First-principles data

## trigonal Ca$_5$Ta$_4$O$_{15}$ in P$\bar{3}$c1, trigonal
HSE results
V/N: 12.4 Å³/atom

## orthorhombic TiTa$_3$Si$_2$ in Fmm2, orthorhombic
mBEEF results
V/N: 15.5 Å³/atom

## hexagonal dihafnium sulfide in P6$_3$/mmc, hexagonal, +2.4% equibiaxial strain in (10$\bar{1}$0)
LDA results
V/N: 18.9 Å³/atom

## triclinic Ba$_4$FePu$_3$O$_{12}$ in P$\bar{1}$, triclinic
r²SCAN+U results
V/N: 15.9 Å³/atom

## trigonal CsAg$_3$SeS in P3m1, trigonal
r²SCAN+rVV10 results
V/N: 30.1 Å³/atom

## tetragonal PdMo(NH$_3$)$_4$O$_4$ in I4$_1$/amd, tetragonal
r²SCAN+rVV10 results
V/N: 9.6 Å³/atom
measured: volume 9.84 Å³/atom (diffraction)

## tetragonal ScHf$_4$TaSi$_4$ in P4/mnc, tetragonal
r²SCAN results
V/N: 17.6 Å³/atom

## orthorhombic Ti$_3$CuO in Cmcm, orthorhombic
r²SCAN results
V/N: 13.0 Å³/atom

## Ba6AgP2 in P-31m
r²SCAN results
V/N: 48.8 Å³/atom

## triclinic C$_{20}$H$_{16}$FeN$_6$O$_{10}$ in P$\bar{1}$, triclinic
r²SCAN+rVV10 results
V/N: 9.3 Å³/atom

## tetragonal TaTi in P4/nmm, tetragonal, -1.5% equibiaxial strain in (100)
SCAN results
V/N: 17.1 Å³/atom

## orthorhombic Pt$_5$Zn$_6$ in Immm, orthorhombic
r²SCAN results
V/N: 14.9 Å³/atom